AlFePu in C2/m; r²SCAN; mean Bader charge (Pu) 0.78 e; mean Bader charge (Fe) -1.21 e; mean Bader charge (Al) 0.43 e
Ta$_{4}$AmNa$_{3}$O$_{12}$ in Amm2; r²SCAN; energy of formation -2.94 eV/atom
NbZr$_{2}$ in P4/nmm; r²SCAN; plasma frequency 5.12 eV; rms Fermi velocity 3.91 ×10⁵ m/s; resistivity times mean free path 7.84 ×10⁻¹⁶ Ω m²; lowest plasma frequency 3.53 eV; highest plasma frequency 5.75 eV; resistivity times mean free path along best axis 6.13 ×10⁻¹⁶ Ω m²
CuPt$_{2}$ in Cmcm, (100) slab, 7.5 Å film; HSE; calculated band gap 0.00 eV
Co$_{6}$PdPt$_{5}$ in Immm, +0.8% biaxial strain in the (001) plane; GGA-PBEsol; net moment 1.12 μB/atom
NpInMg$_{2}$O$_{6}$ in R3; r2SCAN shifted to the HSE06 gap; refractive index at long wavelengths 1.96; electronic permittivity 3.85; refractive index at 589 nm 2.00; birefringence at long wavelengths 0.021; birefringence at 589 nm 0.023; Abbe number 28
Sr$_{6}$S$_{5}$Se in C2/m, +1.5% biaxial strain in the (001) plane; GGA-PBEsol; lowest optical phonon at the zone centre (negative if imaginary) 93.40 cm⁻¹
1T-palladium ditelluride; HSE06+D3; energy of formation -0.43 eV/atom; vs measured: formation enthalpy -75.75 kJ/mol (298.15 K, solution calorimetry)
Pt$_{4}$Ca$_{2}$Ge$_{3}$As in P-4m2; r²SCAN; reflectance (450 nm) 45 %; reflectance (550 nm) 55 %; reflectance (633 nm) 64 %; reflectance (650 nm) 65 %
Cs$_{2}$AgFeCl$_{6}$ (caesium silver iron chloride) in Fm-3m; r2SCAN+U+rVV10; field gradient Vzz (Fe) 0.194 ×10²¹ V/m²; field gradient's asymmetry (Fe) 0.00; field gradient Vzz (Cl) 14.6 ×10²¹ V/m²; field gradient's asymmetry (Cl) 0.00; quadrupole coupling size (Cl) 28.8 MHz; highest NQR line (Cl) 14.4 MHz
Zn$_{4}$MoZr$_{5}$ in P4/mmm; r²SCAN; density 7.29 g/cm³; energy above competing phases 10 meV/atom; cohesive energy 4.27 eV/atom; states at Fermi level 0.54 per eV per atom
antifluorite dilithium sulfide; DFT-LDA; energy of formation -1.43 eV/atom; vs measured: formation enthalpy -440 kJ/mol (298 K, thermochemical tables)